DFT results

Compound; Symmetry; System; experiment; Theory; Remark; Result
InAg2Sm; No. 139; -; -; DFT (r2SCAN); -; "D(E) averaged from about 0.4 eV below to about 0.4 eV above E_F 1.127 states/eV per atom; largest atomic spin magnetic moment 5.560 Bohr magnetons"
Sn(110) (I41/amd)/MnBi(10-10) (P63/mmc); -; -; -; r2SCAN+rVV10; -; "work of separation 1.04 J/m2; shortest distance across the interface 2.84 angstrom; ΔΦ (film relative to the substrate) 0.173 eV"
Ir2Si; No. 139; cell parameters taken from Pt2Si; -; HSEsol; -; "D(E) averaged from about 0.2 eV below to about 0.2 eV above E_F 0.574 states/eV per atom; average electron speed at the Fermi level 8.529 10⁵ m/s"
Sc3Te2Se; No. 12; -; -; DFT (r2SCAN); -; "Drude plasma frequency 1.89 eV; root mean square (RMS) electron velocity on the Fermi surface 2.81 ×10⁵ m/s; electrical resistivity times electron MFP 44.4 ×10⁻¹⁶ Ω m²; min. plasma freq. 1.40 eV; maximum Drude plasma frequency 2.26 eV; product of bulk resistivity and mean free path (ρ_0λ) along the optimal axis 32.6 ×10⁻¹⁶ Ω m²"
BaY2O4; Pnma; K on Ba's site; -; DD-RSH-CAM; further charges may be stable; "ε(+/-) − E_v 1.61 eV; E_c − ε(+/-) 4.56 eV"
BaSrLaAlO5; Ima2; -; -; an estimate of Ce³⁺'s light (r2SCAN+U ΔSCF and a learned potential's force constants, scaled to measurement); -; estimated Ce³⁺ 5d→4f emission energy 2.53 eV
LiTiPdIn; F-43m; -; -; SevenNet-l3i5 (machine-learned potential); -; "Hill-averaged shear modulus G_H 26.87 GPa; Young's modulus (Voigt–Reuss–Hill average) 74.12 GPa; C11 121.2 GPa; C12 92.54 GPa; C44 40.94 GPa; Poisson's ratio from the Hill-averaged bulk and shear moduli 0.379"
orthorhombic CsPbBr3; Pnma; +2% uniaxial strain along [001]; unstrained CsPbBr3 (Pnma): volume = 39.83 Å³/atom (diffraction); DFT (r2SCAN); -; atomic volume 38.8 Å³ per atom
P63/mmc Ti(0001) on Fm-3m Na2Te(111); -; -; -; r2SCAN+rVV10 with HSE06 band edges; this method failed a lab check: a barrier's change between two metals on one substrate; "φ_Bn -0.22 eV; φ_Bp 2.94 eV"
Pt2Ge; No. 139; -; -; LAK; -; calculated E_g 0.00 eV
La3N2Br3; Cmcm; -; -; hybrid DFT (HSE06); -; "calculated min. direct gap 2.50 eV; calculated band gap with SOC 2.12 eV"
SrSO4 (strontium sulphate); No. 14; 600 K; -; DFT (r2SCAN); -; "median speed of heat-carrying phonons 2.6 km s⁻¹; median τ of heat-carrying phonons 1.3 ps"
WCa2SrN4; No. 61; -; -; DFT (r2SCAN); -; "electron mass parallel to the a-axis 0.88 mₑ; c-axis electron effective mass 1.6 mₑ; electron effective mass along [010] 3.5 mₑ"
Sr2MgP2; Cmc21; electrons; -; HSE06 with spin–orbit coupling; -; "absolute Seebeck coefficient S(T = 600 K) at doping level N = 1e+18 cm⁻³ -495 μV/K; absolute Seebeck coefficient S(T = 600 K) at doping level N = 1e+19 cm⁻³ -300 μV/K; absolute Seebeck coefficient S(T = 600 K) at doping level N = 1e+20 cm⁻³ -133 μV/K; absolute Seebeck coefficient S(T = 600 K) at doping level N = 1e+21 cm⁻³ -64 μV/K"
WBaTeO5F2; No. 14; chlorine substitutional on oxygen, site multiplicity 4, Wyckoff letter e, coordinates 0.27 0.74 0.77; -; r2SCAN with HSE06 band edges; -; "number of unpaired electrons in the +1 charge state 0.00; number of unpaired electrons in the 0 charge state 1; number of unpaired electrons in the -1 charge state 0.00"
OsGdRa2O6; No. 225; -; -; DFT (r2SCAN); -; "density-of-states mass of conduction electrons 1.2 mₑ; effective density of states for electrons at T = 300 K 3.1e+19 cm⁻³; separation between the lowest conduction band and the next one of the same spin 0.63 eV; effective hole mass 2.2 mₑ; m*_DOS,h 3.3 mₑ; effective density of states for holes at T = 300 K 1.5e+20 cm⁻³"
Mo6RbSe7; No. 148; -; -; DFT (r2SCAN); -; "elastic tensor component C11 38.3 GPa; elastic tensor component C12 22.5 GPa; elastic tensor component C13 27.3 GPa; elastic tensor component C33 115 GPa; elastic tensor component C44 21.1 GPa; elastic tensor component C14 4.7 GPa"
Ir2WTi3; No. 65; -; -; DFT (r2SCAN); -; "G-modulus 106 GPa; Young's modulus of elasticity 276 GPa; negative ratio of transverse to axial strain 0.30; crystallographic density D_x 13.1 g/cm^3; bulk modulus 233 GPa; elastic anisotropy index Aᵁ 0.12"
PrNdSb4; C2/m; -; -; PBEsol with Hubbard-I f levels; -; calculated electronic gap E_g in the Hubbard-I treatment, where it is closed or a 4f state defines it 0.00 eV
Zn5PdY2; No. 63; -; -; DFT (r2SCAN); -; "R(450 nm) 50 %; R(550 nm) 69 %; R(633 nm) 75 %; R(650 nm) 75 %"
CoFe6Si; No. 123; -; -; DFT (r2SCAN); -; "elastic tensor component C11 310 GPa; elastic tensor component C12 82.8 GPa; elastic tensor component C13 153 GPa; elastic tensor component C33 239 GPa; elastic tensor component C44 136 GPa; elastic tensor component C66 58.2 GPa"
Y2AuSi3; Fmmm; -; -; DFT (r2SCAN); -; "abs. cross section per particle volume (small sphere in water, 400–700 nm) 13 μm²/μm³; abs. cross section per particle volume (small sphere in water, 700–1350 nm) 5.2 μm²/μm³"
crystalline Ir3Hf electrode on amorphous HfO2, with 7 O/nm² at the interface; -; -; -; DFT (r2SCAN); a learned potential made the glass; "work function Φ of the detached electrode 5.024 eV; work of separation W_sep without relaxation 3.870 J/m2"
amorphous Si0.6Mg0.4O1.6–Si interface; -; -; -; DFT (r2SCAN); "a learned potential made the glass; this method failed its lab check"; "density of the dielectric 2.463 g/cm^3; electronic dielectric constant of the gate insulator 2.311"
CsPtO2; Cmcm; -; -; r2SCAN+rVV10; -; valence-band separation E_v1 − E_v2 within the VBM spin channel 0.02 eV
CdSe; P63/m; at 300 K; -; r2SCAN+rVV10; -; "3rd-order/2nd-order force ratio in percent for thermal displacements with classical statistics 25; percentage of the inverse lifetime of heat-carrying phonons due to four-phonon collisions 34; percentage of lattice thermal conductivity from wave-like tunnelling 12"
Cd2BaAsP; No. 156; -; -; r2SCAN+rVV10; -; "average volume of barium atoms by Bader partitioning 26.9 Å³; average volume of cadmium atoms by Bader partitioning 21.8 Å³; average volume of arsenic atoms by Bader partitioning 31.2 Å³; average volume of phosphorus atoms by Bader partitioning 29.6 Å³"
SnLiBr3; No. 36; 2D sheet, 1 monolayer; -; vdW-DF2; -; cleavage energy 0.18 J/m2
Sr2FeNbO6 (strontium iron niobate); No. 87; -; -; r2SCAN+U and HSE06; -; "strongest infrared line wavenumber 207 cm⁻¹; integrated intensity of the strongest infrared absorption band 4486 km/mol; infrared intensity sum 14619 km/mol; highest polar longitudinal optical phonon frequency 761 cm⁻¹"
V2Lu; No. 191; -; -; DFT (r2SCAN); -; calculated E_g 0.00 eV
Ca2Ni3Rh; R-3m; -; -; DFT (r2SCAN); -; "d ln μ/d ln V of the magnetic moment μ 10.3; bulk modulus 110 GPa"
BaPdSn3; I4mm; -; -; DFT (r2SCAN); -; bulk modulus K 62 GPa